ZrSi in Fm-3m; r²SCAN; mean linear expansion coefficient α at 300 K: 7.063 ppm/°C; Grüneisen parameter at 300 K: 1.316; constant-pressure heat capacity (Cp) at 300 K: 44.76 J/(mol K); entropy at 298.15 K: 50.38 J/(mol K); vs experiment: ZrSi (phase not stated): linear thermal expansion coefficient = 8.3 10⁻⁶/K
Sc3Zn8Al in R3m; r²SCAN; distance to the convex hull: 83 meV/atom; cohesive energy of the solid: 2.58 eV per atom; electronic DOS g(EF): 0.53 per eV per atom; unrenormalized Sommerfeld coefficient γ0: 15.0 mJ/(mol K²); density: 5.86 g/cm3
CoCu5 in P2/m; PBEsol+DMFT; Sommerfeld parameter γ: 32.370 mJ/(mol K²)
CuZnW2O8 in P1; harmonic phonons (r²SCAN+U, with PBEsol+U's Born charges); phonon entropy at 298 K calculated with r²SCAN+U: 232 J/(mol K); vibrational heat capacity Cv at 298 K from r2SCAN+U harmonic phonons: 222 J/(mol K); lowest phonon frequency at cell-doubling wave vectors (r2SCAN+U, negative if imaginary): 50 cm⁻¹; upper limit over lower limit of the lowest-frequency gap in the r2SCAN+U phonon spectrum (set to 1 without a gap): 1; highest Γ-point phonon frequency without LO-TO splitting (r2SCAN+U): 902 cm⁻¹; imaginary soft-mode frequency from r2SCAN with a Hubbard U correction (most negative value, 0 if none): 0 cm⁻¹
Au2AgCoIn2 in C2; PBEsol+DMFT (remark: not the ground state); Sommerfeld parameter γ: 20.826 mJ/(mol K²)
TaNiSe5 in Cmcm; r²SCAN+rVV10; distance to the convex hull: 6 meV/atom; cohesive energy of the solid: 4.40 eV per atom; electronic DOS g(EF): 0.21 per eV per atom; unrenormalized Sommerfeld coefficient γ0: 3.50 mJ/(mol K²); density: 7.03 g/cm3; energy of formation including the spin-orbit interaction: -0.577 eV per atom
LaFe3 in R-3m; r²SCAN; distance to the convex hull: 160 meV/atom; cohesive energy of the solid: 4.32 eV per atom; electronic DOS g(EF): 0.84 per eV per atom; unrenormalized Sommerfeld coefficient γ0: 7.88 mJ/(mol K²); density: 7.54 g/cm3
KHg2F5 in P21/c, element: F; r²SCAN, harmonic; edge wavenumber ratio ν_high/ν_low for the first gap in the r2SCAN lattice vibration spectrum (1 in the absence of a gap): 1.03; r2SCAN ZPE: 33.6 meV/atom; vibrational contribution to the entropy at 298 K using the r²SCAN functional: 269.6 J/(mol K); fluorine phonon band centre ωav from r2SCAN: 225 cm⁻¹; F-sublattice mean force constant at the r2SCAN level: 65 N/m; 1D u_rms(F) at 0 K (r2SCAN): 0.0702 Å
SrGd2O4 in Pnma; a learned potential, harmonic, on a structure that the potential relaxed and DFT didn't; upper-to-lower edge frequency ratio of the lowest phonon band gap (machine-learning potential, 1 if no gap): 1.1; zero-point energy from a machine-learned potential: 49.3 meV/atom; vibrational entropy at 298 K from a machine-learning potential: 175.7 J/(mol K)
Pd4PtAu3 in I4/mmm; r²SCAN; distance to the convex hull: 34 meV/atom; cohesive energy of the solid: 4.10 eV per atom; electronic DOS g(EF): 0.69 per eV per atom; unrenormalized Sommerfeld coefficient γ0: 13.04 mJ/(mol K²); density: 15.82 g/cm3; energy of formation including the spin-orbit interaction: -0.070 eV per atom
amorphous Co59B29Ga7C5; r²SCAN (remark: a learned potential made the glass); vibrational entropy at 300 K: 2.67 k_B per atom; ZPE: 58.3 meV/atom
La2AuGa7 in P-4m2; r²SCAN; distance to the convex hull: 17 meV/atom; cohesive energy of the solid: 3.75 eV per atom; electronic DOS g(EF): 0.17 per eV per atom; unrenormalized Sommerfeld coefficient γ0: 4.0 mJ/(mol K²); density: 7.86 g/cm3; energy of formation including the spin-orbit interaction: -0.643 eV per atom
ZrTe2 in C2/m; PBEsol; softest optical mode frequency at q = 0 (negative if unstable): 48.84 cm⁻¹; mean linear expansion coefficient α at 300 K: 14.04 ppm/°C; Grüneisen parameter at 300 K: 1.135; constant-pressure heat capacity (Cp) at 300 K: 74.28 J/(mol K); entropy at 298.15 K: 128.82 J/(mol K); vs experiment: ZrTe2 (P-3m1): heat capacity = 74.1 J/(mol K) (298.15 K, low-temperature calorimetry), standard entropy = 124.2 J/(mol K) (298.15 K, low-temperature calorimetry)
Ni7Pt in P4/mmm; PBEsol+DMFT; Sommerfeld parameter γ: 128.56 mJ/(mol K²)
IrCo5Ag2 in Amm2, under uniaxial strain of -0.5% in the [001] direction; PBEsol+DMFT; Sommerfeld parameter γ: 249.36 mJ/(mol K²)
NbW2Cr in F-43m; r²SCAN; distance to the convex hull: 129 meV/atom; cohesive energy of the solid: 6.38 eV per atom; electronic DOS g(EF): 0.53 per eV per atom; unrenormalized Sommerfeld coefficient γ0: 5.00 mJ/(mol K²); density: 13.89 g/cm3; energy of formation including the spin-orbit interaction: 0.095 eV per atom